Compound, Space group, Case, Method, V/N [Å³/atom], experiment
K2NaOI, "Cmcm, No. 63", -, r2SCAN+rVV10, 30, -
Li4UO5, "I4/m, No. 87", -, r2SCAN+rVV10, 10, -
ThSiO4, I41/amd, -, DFT (PBE), 14, volume = 13.43 Å³/atom (diffraction)
α-quartz SiO2, P3121, +1% biaxial strain in the (0001) plane, WC, 13, "unstrained SiO2 (P3221): volume = 12.56 Å³/atom (298 K, diffraction)"
Cu, Fm-3m, at 6 GPa, GFN1-xTB (tight binding), 13, Cu (Fm-3m) at ambient pressure: volume = 11.83 Å³/atom (diffraction)
rock-salt zinc monoxide, "Fm-3m, No. 225", -, DFT-LDA, 9, "ZnO (P63mc): volume = 11.90 Å³/atom (293 K, diffraction)"
AgMo, "P4/nmm, No. 129", -, DFT (PBEsol), 16, -
Rh3CuGa2, P-3m1, -, r2SCAN meta-GGA, 13, -